DFT results

PBEsol run on NaCl-type LiH (remark: doubtful) finished: isotropically averaged linear thermal expansion coefficient (TEC) at 300 K = 27.12 ×10⁻⁶ K⁻¹, Gruneisen gamma at 300 K = 1.087, C_P(T = 300 K) = 27.36 J/(mol K), third-law entropy at 298.15 K = 18.026 J/(mol K); vs measured: linear thermal expansion coefficient = 35.2 10⁻⁶/K (298 K), heat capacity = 27.9 J/(mol K) (298.15 K), standard entropy = 20 J/(mol K) (298.15 K, evaluated compilation)
PBEsol, harmonic run on KAsH₂ (P2₁/m, No. 11), element: K finished: PBEsol first phonon gap edge ratio (upper/lower, 1 if gapless) = 1.08, harmonic ZPVE at the GGA-PBEsol level = 98.6 meV per atom, vibrational entropy at 298 K (PBEsol) = 122.8 J/(mol K), constant-volume heat capacity at 298 K (PBEsol, harmonic approximation) = 72.0 J/(mol K), average K vibrational frequency (PBEsol) = 93 cm⁻¹
PBEsol with the coupling to phonons run on CaIrSi3 (I4mm) finished: electronic specific heat coefficient γ = 6.94 mJ/(mol K²); vs measured: Sommerfeld coefficient = 6.6 mJ/(mol K²) (from 0.35 to 5 K, by heat capacity, on single crystals)
PBEsol, quasi-harmonic to first order, at constant pressure run on Pa2OsAs (R-3m) finished: heat capacity at constant pressure at 300 K by PBEsol = 101.2 J/(mol K)
a learned potential, quasi-harmonic to first order, at constant pressure, on a structure that the potential relaxed and DFT didn't run on TaAlO₄ (C2/m, No. 12) finished: heat capacity at constant pressure at 300 K by a learned potential = 104.4 J/(mol K); vs measured: heat capacity = 97.08 J/(mol K) (polycrystal, 273 K, DSC)
PBEsol run on La3YS4 (Pm-3m) finished: isotropically averaged linear thermal expansion coefficient (TEC) at 300 K = 10.40 ×10⁻⁶ K⁻¹, Gruneisen gamma at 300 K = 1.741, C_P(T = 300 K) = 191.36 J/(mol K), third-law entropy at 298.15 K = 260.80 J/(mol K)
PBEsol run on V₂C (P3̄m1, No. 164) finished: third-law entropy at 298.15 K = 48.21 J/(mol K); vs measured: V2C (phase not stated): standard entropy = 59.83 J/(mol K) (298 K)
PET-OMAD-S (machine-learned potential) run on ordered MgTe₀.₂₅Se₀.₇₅ (Cm, No. 8) finished: isotropically averaged linear thermal expansion coefficient (TEC) at 300 K = 3.101 ×10⁻⁶ K⁻¹, Gruneisen gamma at 300 K = 0.289, C_P(T = 300 K) = 46.44 J/(mol K), third-law entropy at 298.15 K = 71.18 J/(mol K)